{"formula": "EuHCl (PbFCl type, P4/nmm, Z = 2)", "source": "lab-measured", "cell volume V": "114.5 Å³, or 19.08 Å³ per atom"}
{"formula": "InCo3N (Pm-3m, Z = 1, powder diffraction)", "source": "lab-measured", "cell volume V": "57.25 Å³, or 11.45 Å³ per atom"}
{"formula": "Re (hcp, P63/mmc, 2 atoms per cell, purer sample, X-ray diffraction)", "source": "lab-measured", "cell volume V": "29.25 Å³, or 14.63 Å³ per atom"}
{"formula": "KAlSiO4 (kalsilite, P63, 14 atoms per cell, 298 K, X-ray diffraction)", "source": "lab-measured", "cell volume V": "200.7 Å³, or 14.33 Å³ per atom"}
{"formula": "TbMn6Sn6 (HfFe6Ge6 type, P6/mmm, 13 atoms per cell)", "source": "lab-measured", "cell volume V": "239 Å³, or 18.38 Å³ per atom"}
{"formula": "K2NaMoF6 (elpasolite, Fm-3m, Z = 4, powder diffraction)", "source": "lab-measured", "cell volume V": "614.1 Å³, or 15.35 Å³ per atom"}
{"formula": "Mg24Ho5 (αMn type, I-43m, 58 atoms per cell)", "source": "lab-measured", "cell volume V": "1417 Å³, or 24.44 Å³ per atom"}
{"formula": "YbGa3Cu (C2/m, 20 atoms per cell, 296 K, diffraction)", "source": "lab-measured", "cell volume V": "378.3 Å³, or 18.91 Å³ per atom"}
{"formula": "Mo2TiAlC2 (P63/mmc, Z = 2, powder XRD)", "source": "lab-measured", "cell volume V": "145.2 Å³, or 12.10 Å³ per atom"}
{"formula": "Gd2Au5F21 (P41212, Z = 4, diffraction)", "source": "lab-measured", "cell volume V": "1709 Å³, or 15.26 Å³ per atom"}
{"formula": "Hg4Pt (Im-3m, 10 atoms per cell)", "source": "lab-measured", "cell volume V": "236 Å³, or 23.60 Å³ per atom"}
{"formula": "Bi2Se2Te (tetradymite-type, R-3m, hexagonal axes, 15 atoms per cell)", "source": "lab-measured", "cell volume V": "441.5 Å³, or 29.43 Å³ per atom"}
{"formula": "CdNd (CsCl type, Pm-3m, Z = 1, 298 K)", "source": "lab-measured", "cell volume V": "55.7 Å³, or 27.85 Å³ per atom"}
{"formula": "ScCo (Pm-3m, 2 atoms per cell, diffraction)", "source": "lab-measured", "cell volume V": "31.11 Å³, or 15.55 Å³ per atom"}
{"formula": "Zr2AlC (P63/mmc, Z = 2, polycrystal, XRD)", "source": "lab-measured", "cell volume V": "139.4 Å³, or 17.43 Å³ per atom"}
{"formula": "C4H6O7N4 (P-1, Z = 2, 100 K, diffraction)", "source": "lab-measured", "cell volume V": "401.8 Å³, or 9.57 Å³ per atom"}